Within r2SCAN meta-GGA, LaIrAs2 (lanthanum iridium arsenide) (Cmcm, No. 63) is found to have a number of electrons in occupied 5d states per La atom of 2.1, a centre of gravity of the occupied La 5d states with respect to the Fermi energy of -3.12 eV, a number of electrons in occupied 4f states per La atom of 0.2, a centre of gravity of the occupied La 4f states with respect to the Fermi energy of -1.72 eV, a number of electrons in occupied 5d states per Ir atom of 7.9 and a centre of gravity of the occupied Ir 5d states with respect to the Fermi energy of -3.29 eV.
Within r2SCAN meta-GGA, the Hf-In compound Hf8In (I4/mmm, No. 139) is found to have a Hf–Hf nearest-neighbor distance of 3.09 Å and a Hf–In nearest-neighbor distance of 3.16 Å.
Within r²SCAN+rVV10, Na2PbThSe4 (sodium lead thorium selenide) (P2/m, No. 10) is found to have an energy above the convex hull of 17 meV per atom, a cohesive energy per atom of 4.29 eV per atom, a density of 6.05 g/cm³ and a formation energy per atom including spin-orbit coupling of -1.442 eV per atom.
Within GGA-PBEsol, PbSi4C (Imm2, No. 44) is found to have a lowest optical phonon frequency at Γ (imaginary shown as negative) of 61.59 cm-1.
Within AM05, tellurobismuthite (dibismuth tritelluride) (remark: it relaxed far from the starting structure; from a calculation that gave no moduli) is found to have a second-order elastic constant C11 of 35.9 GPa, a second-order elastic constant C12 of 8.9 GPa, a second-order elastic constant C13 of 0.2 GPa, a second-order elastic constant C33 of 0.4 GPa, a second-order elastic constant C44 of 0.1 GPa and a second-order elastic constant C66 of 13.5 GPa. Measurements on Bi2Te3 (R-3m) find a C11 of 68.5 GPa (280 K, ultrasound), a C12 of 21.8 GPa (280 K, ultrasound), a C13 of 27.04 GPa (single crystal, 300 K, sound velocity), a C33 of 52 GPa (Brillouin scattering near the c axis), a C44 of 27.38 GPa (single crystal, 300 K) and a C66 of 23.35 GPa (single crystal, 300 K, sound velocity).
CaVO2 (calcium vanadium oxide) (R-3m, No. 166) was studied in r²SCAN+U, where its E(lowest collinear) − E(noncollinear) equals 6.8 meV per magnetic atom, its non-collinear energy gain ΔE at fixed cell and atomic positions equals 13.9 meV per magnetic atom, its noncoplanar energy gain ΔE vs. the lowest collinear or coplanar spin arrangement equals 0.0 meV per magnetic atom, its stabilization energy of the most stable spin configuration found, collinear or not, relative to the trial's own configuration equals 6.8 meV per magnetic atom, its spin-spin angle θij of the nearest noncollinear pair equals 120 deg and its net magnetisation per magnetic atom with non-collinear spins allowed equals 0.00 μ_B.
BaBiP (barium bismuth phosphide) (Cmcm, No. 63) was studied in r²SCAN+rVV10, where its number of electrons in occupied 3p states per P atom equals 4.1 and its centre of gravity of the occupied P 3p states with respect to the Fermi energy equals -2.82 eV.
nickelous sulfate (Cmcm, No. 63) was studied in HSE06 hybrid DFT, where its ion-clamped dielectric constant equals 2.99, its refraction index equals 1.73, its double refraction equals 0.024, its optical reflectivity at photon energies below Eg equals 0.071 and its optical polarizability equals 6.11 Å³ per formula unit. In experiments on it, the refractive index is 1.695 (powder, at 589 nm, least principal value, grain immersion in white light).
the Ta-W-Mn compound Ta4W3Mn (P4/mmm, No. 123) was studied in r2SCAN meta-GGA, where its Ta–Mn nearest-neighbor distance equals 2.70 Å and its Ta–W nearest-neighbor distance equals 2.77 Å.
Within r²SCAN+rVV10, Rb3NdAc2S6 (C2/m) is found to have a splitting of the top two valence bands of 0.00 eV.
Within r2SCAN meta-GGA, SiO2 (Pna21) is found to have an average electron effective mass of 0.55 m_0. Experiment gives SiO2 (amorphous) an electron mass of 0.5 m_e (film, tunnelling effective mass, thermally grown thin oxide, Fowler-Nordheim tunnelling).
Within AM05, the V-Hg compound VHg (Pm-3m, No. 221) (remark: not the ground state; doubtful) is found to have a volume per atom of 16.6 Å³ per atom.
Within r2SCAN meta-GGA, AgZnF6 (silver zinc fluoride) (R-3, No. 148) is found to have an average electron effective mass of 3.30 m_0.
Within r²SCAN+rVV10, neutral V_Cd in wurtzite cadmium monosulfide (P63mc, No. 186) (Cd-rich) is found to have a change in total magnetic moment of 0.0 μ_B.
BaB2S4 (Cc, No. 9) was studied in r2SCAN meta-GGA, where its elastic modulus c11 equals 45.8 GPa, its elastic modulus c12 equals 24.3 GPa, its elastic modulus c13 equals 27.7 GPa, its elastic modulus c22 equals 48.4 GPa, its elastic modulus c23 equals 23.1 GPa and its elastic modulus c33 equals 86.7 GPa.
silver(II) pyrosulfate (P-1, No. 2) was studied in r2SCAN meta-GGA, where its ΔHf equals -1.07 eV per atom.
the largely disordered Al3Zr–Al2O3 interface, interfacial oxygen 7 nm⁻² was studied in r2SCAN meta-GGA (remark: a learned potential made the glass), where its vacuum WF of the gate electrode with the dielectric removed equals 4.101 eV.
delafossite copper(I) ferrite was studied in r²SCAN+U, where its dE_g/dP equals -8.0 meV/GPa, its calculated derivative of the band gap with respect to ln V equals 1.19 eV, its calculated slope of the minimum direct gap vs. ln(V/V0) equals 0.71 eV, its d(log moment)/d(log volume) equals 0.06 and its bulk modulus of elasticity equals 149 GPa. Experiment gives it a bulk modulus of 148 GPa (powder, high-pressure X-ray diffraction).
Within HSE06 hybrid DFT, niobium diboride (P63/mmc, No. 194) (on the lattice of WB2) is found to have a density of states within about 0.4 eV of the Fermi energy of 0.098 states/eV per atom, a second-order elastic constant C13 of 241.2 GPa, a second-order elastic constant C33 of 826.8 GPa and a second-order elastic constant C44 of 312.5 GPa.
the Ca-In compound CaIn7 (Fm-3m, No. 225) was studied in r2SCAN meta-GGA, where its reflectivity (450 nm) equals 85 %, its reflectivity (550 nm) equals 87 %, its reflectivity (633 nm) equals 88 % and its reflectivity (650 nm) equals 88 %.
Within r2SCAN meta-GGA, Li4SrSb2 (lithium strontium antimonide) (R-3m, No. 166) is found to have a volume per atom of 23.3 Å³ per atom.
Within r2SCAN meta-GGA, PtBeSi (platinum beryllium silicide) (Pnma, No. 62) is found to have a calculated SOC-corrected band gap of 0.00 eV.
Within r²SCAN+rVV10 shifted to the HSE06 gap, Bi2Ba2O2Se3 (C2/m, No. 12) is found to have a refractive index n (λ → ∞) of 2.91, an ion-clamped dielectric constant of 8.44, a n(589 nm) of 3.48, a long-wavelength birefringence of 0.864, an optical anisotropy Δn (589 nm) of 1.492 and an optical absorption edge at 1 μm⁻¹ (direct transitions only) of 2.00 eV.
Within r2SCAN meta-GGA, Al4InSbAs4 (R3m, No. 160) (+1% biaxial strain in the (11-20) plane) is found to have a strain energy of 2.197 meV per atom and an average of the two in-plane principal stresses (tension taken as positive) of 1.382 GPa.
Co3Cu3Te2O12 (I213, No. 199) was studied in r²SCAN+U, where its mean net atomic charge of Cu from Bader analysis equals 1.27 e, its mean net atomic charge of Co from Bader analysis equals 1.43 e, its mean net atomic charge of Te from Bader analysis equals 3.39 e and its mean net atomic charge of O from Bader analysis equals -1.24 e.
Sr3CrB3O9 (R-3, No. 148) was studied in r²SCAN+U, where its mh* (∥ c) equals 3.7 m_0.
Within HSE06 with spin–orbit coupling, CaZnSi (calcium zinc silicide) (P63/mmc, No. 194) is found to have a thermopower of the undoped material at room temperature assuming DOS-proportional scattering of 98 uV/K, a thermopower of the undoped material at 600 K assuming DOS-proportional scattering of 83 uV/K and a thermopower of the undoped material at 900 K assuming DOS-proportional scattering of 71 uV/K.
Within HSE06 hybrid DFT, LiFeMo2O8 (lithium iron molybdenum oxide) (P-1, No. 2) is found to have a max abs(m) in Fe atomic spheres of 4.03 μ_B. In experiments on it, the ordered moment is 4.23 μB (for Fe, 1.5 K, neutron powder diffraction).
NbVB2 (niobium vanadium boride) (Pmc21, No. 26) was studied in r²SCAN+SOC, where its density of states within about 0.2 eV of the Fermi energy equals 0.247 states/eV per atom.
Within r2SCAN meta-GGA, the Ba-Ca-Au compound BaCa2Au (Cmcm, No. 63) is found to have a ρλ product along the least favorable axis of 25.4 ×10⁻¹⁶ Ω m² and a transport spin polarisation of 7 %.
NH4CoPO4·H2O (Pmn21, No. 31) was studied in r²SCAN+U+rVV10, where its number of electrons in occupied 3p states per P atom equals 1.1, its phosphorus 3p band centre (filled states only, valence band top at zero) equals -5.82 eV, its number of electrons in occupied 2p states per O atom equals 5.1 and its oxygen 2p band centre (filled states only, valence band top at zero) equals -3.99 eV.
Ca2Ba2Sb2O (I4/mmm, No. 139) was studied in r²SCAN+rVV10 (remark: without LO-TO splitting), where its highest optical phonon frequency at Γ equals 295 cm-1.